First-principles data

CrLiBr₄, neutral chromium antisite on the lithium site (CrLi) in a sheet, 36-atom cell by HISS (remark: doubtful) → EA 5.22 eV
Hf₃ScAs₄ (I4/mmm, #139) by DFT-r2SCAN → reflection dip wavelength λ_dip 670 nm, minimum reflectance of the dip 34 %
NbMg₂N₃ (C2/c, #15), sulfur substitutional on nitrogen (SN), site 4e at 0 0.1 0.25 by r²SCAN with HSE06 band edges (remark: further charges may be stable) → (0/+) level relative to the valence band maximum 2.12 eV
AlGaDy(0001) slab (P6₃/mmc, #194) by DFT-r2SCAN → specific surface energy 1.31 J/m^2
ClO3F (R3m) by r²SCAN+rVV10 → total magnetic moment per atom 0.00 μ_B/atom
MoMgO₄ (P2/c, #13) by DFT-r2SCAN → r2SCAN gap without SOC 2.75 eV [observed: MoMgO4 (C2/m): optical gap 4.97 eV (the energy at which the edge's Urbach tails converge, from 100 to 500 K, by optical absorption, on a single crystal)]
CuBiSF₂ (Cmcm, #63), free holes by HSE06 with spin–orbit coupling → thermoelectric power at 300 K and a carrier density of 1e+18 cm⁻³ 478 uV/K, thermoelectric power at 300 K and a carrier density of 1e+19 cm⁻³ 284 uV/K, thermoelectric power at 300 K and a carrier density of 1e+20 cm⁻³ 119 uV/K, thermoelectric power at 300 K and a carrier density of 1e+21 cm⁻³ 79 uV/K
MnOF (P41212), at 300 K by r²SCAN+U → lattice thermal conductivity along the a axis 10 W/mK, κ_L,b 10 W/mK, lattice thermal conductivity along the c axis 15 W/mK
V₂TlCs₃O₈ (P3̄m1, #164) by DFT-r2SCAN → electric field gradient V_zz at Tl 3.08 ×10²¹ V/m², η_Q(Tl) 0.00, electric field gradient V_zz at V -1.04 ×10²¹ V/m², η_Q(V) 0.00, absolute value of the nuclear quadrupole coupling constant of vanadium 1.31 MHz, highest NQR transition frequency for V 0.281 MHz
NpPb₂Na₃Se₆ (C2/m, #12) by DFT-HSE06 → calculated E_g 0.00 eV
La₆Sb₄O₁₂Se₃ (Fd3̄m, #227) by DFT-r2SCAN → formation energy per atom -2.70 eV/atom
MgI₂O₆ (P2₁, #4) by DFT-r2SCAN → effective mass of electrons 1.70 m₀
Pb₅Ba₃ (Cmcm, #63) by DFT-r2SCAN → interband contribution to ε_2 at 0.5 eV 37, interband contribution to ε_2 at 0.75 eV 23, interband contribution to ε_2 at 1 eV 22, interband contribution to ε_2 at 1.25 eV 18, interband contribution to ε_2 at 1.5 eV 23, interband contribution to ε_2 at 2 eV 23
scheelite WCaO₄ by DFT-r2SCAN → self-trapping energy E_ST of a hole 0.45 eV, self-trapped hole level depth 1.65 eV
Li5Al10Nb3V2N20 (P21) by r²SCAN, an upper bound → potential well depth ΔE of the polar state 51.7 meV/atom
Cmcm Y₃Ge₄(001)/Cmc2₁ Ge₂ON₂(110) interface, lattice match 2 by r²SCAN+rVV10 → closest atomic contact across the interface 2.17 Å, potential step due to the interface dipole -1.90 eV
Ba5Ge2N6 (C2/c) by r²SCAN with spin–orbit coupling → VB spin splitting 0.00 meV, coefficient α of the SOC-induced valence-band spin splitting 0.00 eV Å, conduction band spin-splitting energy 0.00 meV, spin-splitting strength α in the conduction band 0.00 eV Å
CuAlHfS4 (Imma), holes by r²SCAN with spin–orbit coupling (remark: The undoped crystal's own electrons and holes change the coefficient by 10 μV/K or more up to 10¹⁹ per cm³ at 600 K and up to 10²⁰ at 900 K, and the second set's often at heavier doping and lower temperature too. Those values, of which some even have their sign reversed, hang on the gap, and on giving electrons and holes the same relaxation time. r2SCAN usually makes a gap too narrow. HSE06 gives these bands a gap of 1.08 eV) → thermoelectric power at 600 K and a carrier density of 1e+18 cm⁻³ 81 uV/K, thermoelectric power at 600 K and a carrier density of 1e+19 cm⁻³ 439 uV/K, thermoelectric power at 600 K and a carrier density of 1e+20 cm⁻³ 274 uV/K, thermoelectric power at 600 K and a carrier density of 1e+21 cm⁻³ 104 uV/K
YSc2Ru3 (P4/mmm), 99Ru Mössbauer spectrum by DFT-r2SCAN → ⟨δ⟩ relative to Ru metal -0.15 mm/s
ZnAgRbCl₄ (P2₁/m, #11) by r²SCAN+rVV10 → conduction-band density-of-states effective mass 0.41 m₀, effective density of states in the conduction band at 300 K 6.6e+18 per cm³, energy distance from the lowest conduction band to the next 1.29 eV, effective mass of holes 3.1 m₀, hole density-of-states effective mass 7.3 m₀, effective valence band density of states (300 K) 5e+20 per cm³
BaCu2O3 (Cmmm), (101) surface, ending in BaCu2O3 over BaCu2O3 by DFT-r2SCAN → unoccupied surface-state depth (E_c − E_ss) 0.40 eV, isotropic surface stress f (tensile positive) 0.8 N/m
Ni₉VSb₂ (P4/mmm, #123) by DFT-r2SCAN → electric field gradient V_zz at V 1.03 ×10²¹ V/m², η_Q(V) 0.00, absolute value of the nuclear quadrupole coupling constant of vanadium 1.30 MHz, highest NQR transition frequency for V 0.278 MHz, electric field gradient V_zz at Sb 2.81 ×10²¹ V/m², η_Q(Sb) 0.00
TiVMo14 (Cmmm) by DFT-r2SCAN → ratio of absorption cross-section to particle volume for a small sphere suspended in water at wavelengths of 400 to 700 nm 9.6 μm²/μm³, ratio of absorption cross-section to particle volume for a small sphere suspended in water at wavelengths of 700 to 1350 nm 3.8 μm²/μm³
ordered ZnTe₀.₅Se₀.₅ (Cm, #8) by DFT-HSE06 → formation energy per atom -0.60 eV/atom